orthorhombic TaNaO3 (space group Pnma, #62), at 3 GPa by r²SCAN => atomic volume 12.3 A^3/atom [experiment: TaNaO3 (Pnma) at ambient pressure: volume 11.74 Å³/atom (diffraction)]
orthorhombic BiAg2AsSe4 (space group Imma, #74) by r²SCAN => minimum As–Se interatomic distance 2.78 angstrom, minimum Ag–Se interatomic distance 2.79 angstrom, minimum Bi–Se interatomic distance 2.91 angstrom
CsNa2InBr6 (space group R3) by r2SCAN+rVV10 => distance to the convex hull 67 meV atom⁻¹, E_coh 2.96 eV atom⁻¹, theoretical density 3.94 g cm⁻³
trigonal AgHfB (space group P-3m1, #164) by r²SCAN => L* 80, CIELAB a* 3, CIE 1976 b* coordinate 14, C*ab 14